First-principles data

When CaCo$_{2}$Si$_{2}$ (I4/mmm) is calculated with r²SCAN, the bare intraband plasma frequency ħω_p is 4.13 eV, the minimum principal-axis bare plasma energy ħω_p,min is 3.70 eV, the lowest plasmon energy is 16.68 eV, the −Re(ε)/Im(ε) at a wavelength of 633 nm is 0.11, the percentage of solar radiation absorbed by an opaque slab is 47 % and the luminous transmittance T$_{lum}$ for a 10 nm thin film is 41 %. When Mn$_{2}$FeB$_{2}$ (Cmmm) is calculated with r²SCAN, the J$_{s}$ is 1.72 T and the spin polarization at the Fermi level is -5 %. When Y$_{4}$AuZn$_{2}$Al (R$\bar{3}$m) is calculated with r²SCAN, the interband imaginary permittivity ε″ at 0.5 eV is 49, the interband imaginary permittivity ε″ at 0.75 eV is 24, the interband imaginary permittivity ε″ at 1 eV is 18, the interband imaginary permittivity ε″ at 1.25 eV is 18, the interband imaginary permittivity ε″ at 1.5 eV is 21 and the interband imaginary permittivity ε″ at 2 eV is 17. When melt-quenched amorphous Hf-doped Ta$_{2}$O$_{5}$ (9 cation % Hf) is calculated with r2SCAN+rVV10 (remark: a learned potential made the glass), the harmonic c$_{V}$ at 500 K is 0.344 J/(g K) and the harmonic c$_{V}$ at 600 K is 0.357 J/(g K). We ran HSE06 on an O self-interstitial in hexagonal La$_{2}$O$_{3}$ (P$\bar{3}$m1) and found that its (+2/+1) double donor level above the valence band is 0.33 eV, its (+2/+1) double donor level below the conduction band is 4.95 eV, its (+1/0) donor level above the valence band is 0.54 eV, its (+1/0) donor level below the conduction band is 4.73 eV, its (0/−2) transition level above the valence band is 2.27 eV and its (0/−2) transition level below the conduction band is 3.01 eV. When P$_{4}$O$_{9}$ (R$\bar{3}$c) is calculated with r2SCAN+rVV10, the energy above the convex hull is 48 meV/atom, the atomisation energy per atom is 5.11 eV/atom and the crystallographic density D$_{x}$ is 2.79 g/cm3. We ran r2SCAN+rVV10 on CsRb$_{2}$Bi$_{2}$Br$_{9}$ (P$\bar{3}$m1) and found that its electron eff. mass (ab plane) is 0.34 m0 and its effective mass of electrons along the crystallographic c axis is 0.63 m0. When ScRh$_{2}$Sn$_{2}$ (Pmmn) is calculated with r²SCAN, the Sc 3d projected DOS at the Fermi level (states/eV per Sc atom) is 0.32, the Rh 4d projected DOS at the Fermi level (states/eV per Rh atom) is 0.25, the Sn 5s projected DOS at the Fermi level (states/eV per Sn atom) is 0.046 and the Sn 5p projected DOS at the Fermi level (states/eV per Sn atom) is 0.25. When gamma-glycine (C$_{2}$H$_{5}$NO$_{2}$) (at 4 GPa) is calculated with LDA, the calculated band-gap energy is 4.95 eV. Measurements on C2H5NO2 (P31) at ambient pressure find an optical gap of 4.86 eV (UV-vis transmission). When Lu$_{3}$CuO$_{6}$ (P$\bar{1}$) (uniaxial strain ε = +1% along [100]) is calculated with HSE06, the lowest zone-center optical phonon frequency (negative if imaginary) is 84.89 cm-1. When ordered Mg$_{0.8}$Cd$_{0.2}$Te (I$\bar{4}$m2) is calculated with HSE06, the calculated band-gap energy is 2.80 eV. We ran r²SCAN on NiSc$_{6}$Se$_{5}$ (C2/m) and found that its percentage of solar radiation absorbed by an opaque slab is 63 %, its luminous transmittance T$_{lum}$ for a 10 nm thin film is 54 %, its hyperbolic window width is 0.00 eV and its avg. Im ε$_{inter}$ for λ from 800 to 2500 nm is 17. We ran r2SCAN+rVV10 on TmAu(111) [Pm$\bar{3}$m] deposited on BaMg$_{2}$As$_{2}$(0001) [P$\bar{3}$m1] and found that its closest atomic contact across the interface is 2.65 angstrom and its interface dipole Δ is -0.10 eV. We ran r2SCAN+rVV10 with HSE06 band edges on In on As's site in zinc-blende InAs (F-43m) and found that its (+2/+1) double donor level above the valence band is 0.06 eV, its (+2/+1) double donor level below the conduction band is 0.37 eV, its (+1/0) donor level above the valence band is 0.34 eV and its (+1/0) donor level below the conduction band is 0.09 eV. When VCoSi (Pnma) is calculated with r²SCAN, the magnetization M is 0.00 μ_B/atom. When C10H10Cl4N2Pt (C2/m) is calculated with r2SCAN+rVV10, the volume per atom is 11.3 Å³/atom. When it is measured, the volume is 11.74 Å³/atom (173 K, diffraction).